## Co2Sc (C15 Cu2Mg type, Fd-3m, Z = 8)
Experimental results
unit cell volume: 331.5 Å³

## DyOF (rhombohedral, R-3m, Z = 6, hexagonal axes)
Experimental results
unit cell volume: 240.5 Å³

## EuC3O5N9H10 (Fmm2, Z = 4, 296 K, diffraction)
Experimental results
unit cell volume: 1091 Å³

## Li2S (cubic, Fm-3m, 12 atoms per cell)
Experimental results
unit cell volume: 187.2 Å³

## LiMnTiF6 (trigonal, LiMnGaF6 type, P321, 27 atoms per cell)
Experimental results
unit cell volume: 312.1 Å³

## RbInS2 (C2/c, 64 atoms per cell, diffraction)
Experimental results
unit cell volume: 1877 Å³

## DyMg2 (P63/mmc, Z = 4, diffraction)
Experimental results
unit cell volume: 306.3 Å³

## VCl3 (hexagonal, R-3, hexagonal axes, Z = 6, 298 K)
Experimental results
unit cell volume: 552.2 Å³